Simulation summary

We ran r2SCAN+U on CeMgF6 (space group R-3) and found that its calculated bandgap is 3.4 eV.
When GeSe (P63mc) is measured, the optical gap is 0.5 eV (nanostructure, doped, 295 K, synchrotron FTIR absorbance). When γ-germanium selenide (space group P6_3mc) is calculated with DFT-HSE06, the calculated bandgap is 0.2 eV.
We ran DFT-PBE on MoB2O6 (space group I41) and found that its calculated bandgap is 4.1 eV.
When Ga2ZrCl6 (space group Fm-3m) is calculated with DFT-HSE06, the calculated bandgap is 4.6 eV.
We ran DFT-PBEsol on PdZnF6 (space group R-3) and found that its calculated bandgap is 1.6 eV.
As measured, MgAg (Pm-3m) at ambient pressure has a band gap of 0 eV (metallic, no gap). We ran DFT-PBEsol on B2 MgAg (space group Pm-3m) (P = 15 GPa) and found that its calculated bandgap is 0.0 eV.
When Rb2Al2Se3S (space group Cm) is calculated with DFT-HSE06, the calculated bandgap is 3.9 eV.
When KNaSe (space group F-43m) is calculated with B3LYP, the calculated bandgap is 3.3 eV.